Calculated properties

Ag3Rb2KSb2 (space group #166) by PBEsol -> transverse speed of sound in a polycrystal 1.240 km/s, elastic Debye temperature 130.5 K
beta-PbO2 (space group P42/mnm), -1.5% uniaxial strain along [100] by LDA (remark: doubtful: the cells may differ in a second way, such as a distortion that only some of them made, so their differences needn't come from the stated change) -> lowest optical phonon at the zone centre (negative if imaginary) 89.18 cm⁻¹
Re2SrO8 (space group #164) by r2SCAN+rVV10 -> energy above hull 32 meV/atom, cohesive energy 5.87 eV/atom, density 5.40 g/cm³, formation energy with spin-orbit coupling -2.153 eV/atom; vs experiment: Re2SrO8 (phase not stated): density = 4.95 g/cm³
PtZnCuO4 (space group #74) by r2SCAN (remark: without LO-TO splitting) -> highest zone-center phonon frequency 641 cm-1
Y3LaO6 (space group #5), N-on-O substitution (N_O), site 4c at 0.16 0.41 0.02, in the growth that favours it most by r2SCAN with HSE06 band edges (remark: further charges may be stable) -> formation energy with Fermi level in mid gap 1.70 eV
C10H8Cl3NOS (space group #2) by r2SCAN+rVV10 -> electron density of states mass 3.9 m_e, effective density of conduction states at 300 K 1.9e+20 per cm³, distance to the next conduction band 0.12 eV, hole mass 18 m_e, hole density of states mass 14 m_e, effective density of valence states at 300 K 1.3e+21 per cm³
GaRhNi8 (space group #65) by PBEsol -> volume 11.0 Å³/atom
Sc2IrGa2 (space group P4/mbm) by r2SCAN -> formation energy -0.80 eV/atom
L10 NiFe (space group P4/mmm) by TPSS -> net magnetic moment 1.63 μB/atom; vs experiment: NiFe (alloy, Fm-3m): saturation moment per atom = 1.64 μB (magnetic induction)
TmN3O9 (101) surface (space group #14), terminated by O (out of NO3) over O (out of NO), half a plane of O, N (out of NO), TmO, NO2 (out of NO3) and NO2, from the bulk band edges by HSE06 (remark: 4f levels left out) -> surface ionization energy 9.13 eV
CsRb2ThBr8 (space group P2/m) by r2SCAN+rVV10 -> states at Fermi level with spin-orbit coupling 0.05 per eV per atom
Zn3NaRbO4 (space group #8) by r2SCAN (remark: doubtful) -> hole mass (harmonic mean over directions) 1.310 m_e
Zr3Te (space group P42/n) by r2SCAN -> mean Bader basin volume (Zr) 20.6 Å³, mean Bader basin volume (Te) 29.7 Å³
InCuTeS (space group #24), temperature: 300, mass of: Te, mass: 32.1 by Boltzmann equation in r2SCAN+rVV10, with Te's mass set to 32.1 -> mean lattice thermal conductivity at 300 K by the Boltzmann equation in r2SCAN, with one element's mass changed 6.53 W/(m K), lattice thermal conductivity in its best direction at 300 K by the Boltzmann equation in r2SCAN, with one element's mass changed 6.81 W/(m K), lattice thermal conductivity in its worst direction at 300 K by the Boltzmann equation in r2SCAN, with one element's mass changed 6.03 W/(m K), ratio of the best direction's lattice thermal conductivity to the worst's at 300 K by the Boltzmann equation in r2SCAN, with one element's mass changed 1.13, mean lattice thermal conductivity with one isotope of each element at 300 K by the Boltzmann equation in r2SCAN, with one element's mass changed 6.56 W/(m K), mean width of the phonons, as a share of their frequency, at 300 K by the Boltzmann equation in r2SCAN, with one element's mass changed 1.70 %
Cu2ZnIn2S5 (space group Cm) by r2SCAN+rVV10 -> volume 20.6 Å³/atom
P6322 CaTa4O11(10-12) on I4/m Ba2CaWO6(112) by r2SCAN+rVV10 -> work of separation 1.76 J/m², shortest distance across 1.86 Å, interface dipole 1.46 eV
kusachiite (CuBi2O4), (112) facet by r2SCAN+rVV10 -> surface energy 0.81 J/m2
V3Na5F14 (space group #66) by r2SCAN+U -> gap slope with pressure -5.2 meV/GPa, calculated gap slope with log volume 0.24 eV, calculated least direct gap slope with log volume 0.24 eV, log moment slope with log volume 0.02, hydrostatic bulk modulus 46.9 GPa
MgBiO2F (space group #99), electrons in the conduction band by HSE06 + spin-orbit coupling -> Seebeck coefficient at 600 K (doping 1e+18 per cm³) -488 μV/K, Seebeck coefficient at 600 K (doping 1e+19 per cm³) -291 μV/K, Seebeck coefficient at 600 K (doping 1e+20 per cm³) -113 μV/K
RuTiSi (space group #62), Ge-on-Si substitution (Ge_Si), 1 in 8 by optB88-vdW (remark: doubtful: it includes the strain energy of another functional's geometry) -> substitution energy 0.70 eV
Ba3Si2As4 (space group #15) by r2SCAN+rVV10 -> mean Bader charge (Ba) 1.33 e, mean Bader charge (Si) 0.76 e, mean Bader charge (As) -1.38 e
KCeNiS3 (space group Cmcm) by r2SCAN -> volume 24.2 Å³/atom
SnCuLiO4 (space group #12) by r2SCAN -> hole mass (at 22° from the normal to the ab plane) 1.4 m_e, hole mass (along b) 3.9 m_e, hole mass (at 3° from [10−1]) 15 m_e
Pnma TlF3(101) on R-3m KLuS2(0001), fit 2 by r2SCAN+rVV10 with HSE06 band edges -> valence offset (film less substrate) -3.77 eV, conduction offset (film less substrate) -3.81 eV